r2SCAN+U gives B2Ba2MnO6 (space group C2/m) a theoretical least direct gap of 4.33 eV.
DFT-HSE06 predicts that Mg3O6Se (space group R-3) has a theoretical least direct gap of 4.89 eV and a theoretical band gap with spin-orbit coupling of 4.61 eV.
DFT-HSE06 gives MgAl2SiN4 (space group Pmn21) a theoretical least direct gap of 5.82 eV.
DFT-r2SCAN gives F4KSm (space group Pnma) (remark: 4f levels left out) a theoretical least direct gap of 8.26 eV.
DFT-HSE06 gives Ba3CaSr2Te6 (space group C2/m) a theoretical least direct gap of 2.43 eV, a theoretical band gap with spin-orbit coupling of 1.98 eV and a theoretical least direct gap with spin-orbit coupling of 2.16 eV.
DFT-HSE06 predicts that LiPr2RbS4 (space group Cmcm) (remark: 4f levels left out) has a theoretical least direct gap of 2.65 eV.
DFT-HSE06 gives Br6LaNp (space group P-6) a theoretical least direct gap of 3.85 eV.
DFT-HSE06 predicts that CoH6Pm (space group R-3m) (remark: 4f levels left out) has a theoretical least direct gap of 3.54 eV.
DFT-HSE06 gives NaO6Sr2W (space group P2_1/c) a theoretical least direct gap of 0.86 eV.
r2SCAN+rVV10 gives Rb2LiCmI6 (space group Fm-3m) a theoretical least direct gap of 2.77 eV.
DFT-HSE06 predicts that Ba3Ca3As4P2 (space group P-62m) has a theoretical least direct gap of 1.40 eV and a theoretical band gap with spin-orbit coupling of 0.85 eV.
DFT-HSE06 gives alpha-SnF2 (space group C2/c) a theoretical least direct gap of 3.94 eV, a theoretical band gap with spin-orbit coupling of 3.92 eV and a theoretical least direct gap with spin-orbit coupling of 3.92 eV.
GW (G0W0 from r2SCAN) predicts that PtSbTb (space group F-43m) (remark: 4f levels left out) has a theoretical least direct gap of 0.62 eV, a quasiparticle weight at valence top of 0.77 and a quasiparticle weight at conduction bottom of 0.77.
DFT-HSE06 predicts that GeMnO5Y (space group P-1) has a theoretical least direct gap of 3.19 eV.
DFT-HSE06 gives Mg3N2 (space group Ia-3) a theoretical least direct gap of 2.75 eV and a theoretical band gap with spin-orbit coupling of 2.74 eV. Experiment gives it a band gap of 2.8 eV and a band gap of 2.8 eV (anti-bixbyite).
DFT-r2SCAN predicts that MnNa3S8V3 (space group R-3m) has a theoretical least direct gap of 0.16 eV.
DFT-HSE06 gives Be2GaN5Si2 (space group Cc) a theoretical least direct gap of 6.32 eV.
DFT-HSE06 gives In3S6Sc (space group R3) a theoretical least direct gap of 2.43 eV and a theoretical band gap with spin-orbit coupling of 2.30 eV.
G0W0 from r2SCAN gives H3InO3 (space group R-3) (at the r²SCAN equilibrium geometry) a theoretical least direct gap of 5.77 eV. Experimentally, H3InO3 (cubic, Im-3) has a band gap of 4.99 eV (powder, UV-vis diffuse reflectance).
DFT-HSE06 gives BCa2ClN2 (space group Pnma) a theoretical least direct gap of 4.60 eV and a theoretical band gap with spin-orbit coupling of 4.56 eV. Experiment gives it a band gap of 3.99 eV (powder, diffuse reflectance).
DFT-HSE06 gives CdSb-type AsZn a theoretical least direct gap of 1.39 eV and a theoretical band gap with spin-orbit coupling of 0.89 eV. Measurements on it find a band gap of 0.9 eV (diffuse reflectance).
DFT-HSE06 gives Cs4F3O2 (space group C2/c) a theoretical least direct gap of 2.65 eV.
DFT-HSE06 gives Li3SbS3 (space group Pna21) a theoretical least direct gap of 3.25 eV, a theoretical band gap with spin-orbit coupling of 3.11 eV and a theoretical least direct gap with spin-orbit coupling of 3.22 eV.
DFT-HSE06 predicts that SrCaI4 (space group P2/m) has a theoretical least direct gap of 4.52 eV, a theoretical band gap with spin-orbit coupling of 4.20 eV and a theoretical least direct gap with spin-orbit coupling of 4.22 eV.
DFT-HSE06 gives As2Ba4S (space group I-42d) a theoretical least direct gap of 1.79 eV and a theoretical band gap with spin-orbit coupling of 1.72 eV.
DFT-HSE06 gives MoS4Se2W2 (space group P3m1) a theoretical least direct gap of 1.00 eV, a theoretical band gap with spin-orbit coupling of 0.71 eV and a theoretical least direct gap with spin-orbit coupling of 0.71 eV.
DFT-r2SCAN gives O6TaTiY (space group P2_1/c) a theoretical least direct gap of 3.93 eV and a theoretical band gap with spin-orbit coupling of 3.92 eV.
DFT-r2SCAN gives O2Sb2Se3Sr2 (space group C2/m) a theoretical least direct gap of 1.02 eV and a theoretical band gap with spin-orbit coupling of 0.88 eV. In experiments on O2Sb2Se3Sr2 (P21/c), the optical gap is 1.72 eV (at an unstated temperature, by diffuse reflectance, on a powder).
DFT-HSE06 predicts that KO4RhSn (space group Imma) has a theoretical least direct gap of 3.16 eV, a theoretical band gap with spin-orbit coupling of 3.08 eV and a theoretical least direct gap with spin-orbit coupling of 3.14 eV.
DFT-HSE06 predicts that K2LiNbO4 (space group P2_1/c) has a theoretical least direct gap of 5.94 eV and a theoretical band gap with spin-orbit coupling of 5.94 eV.
DFT-HSE06 predicts that Cl18Ta6Y (space group R-3) has a theoretical least direct gap of 1.84 eV and a theoretical band gap with spin-orbit coupling of 0.62 eV.
DFT-HSE06 predicts that Ca2Cu2PSb (space group P-6m2) has a theoretical least direct gap of 0.67 eV and a theoretical band gap with spin-orbit coupling of 0.00 eV.